First-principles data

monoclinic Sr7Mo4O19 in No. 12 by r2SCANh => calculated band gap 3.29 eV
rock-salt SmTe in Fm-3m, 4f electrons in the valence by hybrid DFT (HSE06) => calculated band gap 0.41 eV [measured: band gap 0.63 eV]
orthorhombic Ta4Mo3Ir in No. 47 by DFT-LDA => calculated band gap 0.00 eV
Ac2NpPuN6 in P21/c by DFT (r2SCAN) => calculated band gap 0.67 eV
CuCrS2 in R3m by hybrid DFT (HSE06) => calculated band gap 1.54 eV [measured: CuCrS2 (R3m): band gap 0.83 eV (nanostructure, UV-vis-NIR absorption)]
orthorhombic KNpTaO6 in No. 74 by r2SCAN+U => calculated band gap 2.36 eV
orthorhombic AuSi2AsP2 in No. 36 by HSEsol => calculated band gap 1.26 eV
rhombohedral CsPb26Se26Br in No. 160 by HSEsol => calculated band gap 0.79 eV
monoclinic chromium tetraphosphide in No. 15 by hybrid DFT (HSE06) => calculated band gap 0.00 eV
tetragonal TaMoRu4Rh2 in No. 123 by HSE12s => calculated band gap 0.00 eV
monoclinic NpSe2Cl2 in No. 12 by r2SCAN+rVV10 => calculated band gap 0.65 eV
tetragonal Zr5NbAu2 in No. 115 by PBEsol+DMFT => calculated band gap 0.00 eV
rhombohedral CsSbO3 in No. 148 by DFT (r2SCAN) => calculated band gap 3.36 eV
BeHg4Te5 in I-4 by HSEsol => calculated band gap 0.56 eV
PbScF7 in P-1 by hybrid DFT (HSE06) => calculated band gap 4.82 eV
Pd8Cu2Se in Immm by hybrid DFT (HSE06) => calculated band gap 0.00 eV
rhombohedral ordered In0.6Ga0.4As in No. 160, biaxially strained by +3% in the (0001) plane by revTPSS (remark: doubtful: the gap is so narrow that the bands may be crossed or inverted) => calculated band gap 0.13 eV
tetragonal MgGa2SiAs4 in No. 121 by hybrid DFT (HSE06) => calculated band gap 1.55 eV
orthorhombic Gd4C2Br3 in No. 62 by DFT (r2SCAN) => calculated band gap 0.00 eV
monoclinic SrSnS2 in No. 11, (010)-oriented surface, thickness t = 10.4 Å by vdW-DF2 => calculated band gap 0.65 eV
monoclinic LiPbAcS3 in No. 11 by hybrid DFT (HSE06) => calculated band gap 2.72 eV
Fe2ZnAl in I4/mmm, spins ferromagnetic by hybrid DFT (HSE06) => calculated band gap 0.00 eV
rhombohedral Ru3Ir2Ni2 in No. 166 by hybrid DFT (HSE06) => calculated band gap 0.00 eV
Rb2Hg3Te2 in C2/m by hybrid DFT (HSE06) => calculated band gap 0.65 eV